| compound | space group | method | volume [Å3/atom] | measured |
|---|---|---|---|---|
| Ta2Se | P4/nmm | DFT-r2SCAN | 19.5 | volume 18.67 Å³/atom (diffraction) |
| Pd2AgHg | P4/mmm | DFT-HSE06 | 16.9 | - |
| ZrMn2Te4 | C2/m, No. 12 | r2SCAN+rVV10 | 27.0 | - |
| C17H13F3O5S | P-1 | rVV10 | 10.1 | volume 10.85 Å³/atom (273 K, diffraction) |